r²SCAN gives tetragonal Ca6As2ON (P4/mmm) an EFG asymmetry parameter η at the N site of 0.00, a modulus of the nitrogen nuclear quadrupole coupling e²Qq/h of 0.090 MHz and a highest zero-field quadrupole resonance frequency of the N nuclei of 0.067 MHz.

GGA-PBEsol gives rock-salt LaO (Fm-3m) (+3% biaxial strain in the (001) plane, other dimensions held) a phonon-limited basal-plane resistivity at 300 K of 20.31 μΩ·cm, a c-axis ρe-ph at 300 K of 19.14 μΩ·cm, a total EPC strength λ of 0.667 and an electronic mean free path ℓ at 300 K of 4.812 nm. Experimentally, unstrained LaO (Fm-3m) has an electron–phonon coupling constant of 0.68 (polycrystal, by McMillan's formula, McMillan equation). Experimentally, unstrained LaO (NaCl type, Fm-3m) has a resistivity of 270 μΩ cm (300 K).

r2SCAN with hybrid band edges predicts that gallium phosphide with an a-La0.9Ti0.1O1.55 overlayer (remark: a learned potential made the glass; this method failed its lab check) has an electron injection barrier of 1.304 eV and a hole injection barrier of 1.574 eV.

r2SCAN+rVV10 gives pyrite-type Ir3Te8 (R-3) an electronic DOS at the Fermi energy of 0.31 per eV per atom.

GGA-PBEsol predicts that hexagonal Ga3Ba2Si (P-6m2) has a lowest zone-center optical phonon frequency (negative if imaginary) of -43.01 cm^-1.

r²SCAN gives cubic Zn23Zr6Si (Fm-3m) a zirconium 4d density of states at the Fermi energy per eV per zirconium atom of 0.64, a zinc 3d density of states at the Fermi energy per eV per zinc atom of 0.008 and a silicon 3p density of states at the Fermi energy per eV per silicon atom of 0.036.

r²SCAN predicts that Mg4Sb2O9 (P-3c1) (at 300 K) has a phonon frequency below which 50% of the heat is carried for a grain size of 100 nm of 95 cm^-1 and a phonon frequency below which 90% of the heat is carried for a grain size of 100 nm of 251 cm^-1.

r²SCAN gives La5ScMg6 (Cmmm) an electronic DOS at the Fermi energy of 1.05 per eV per atom.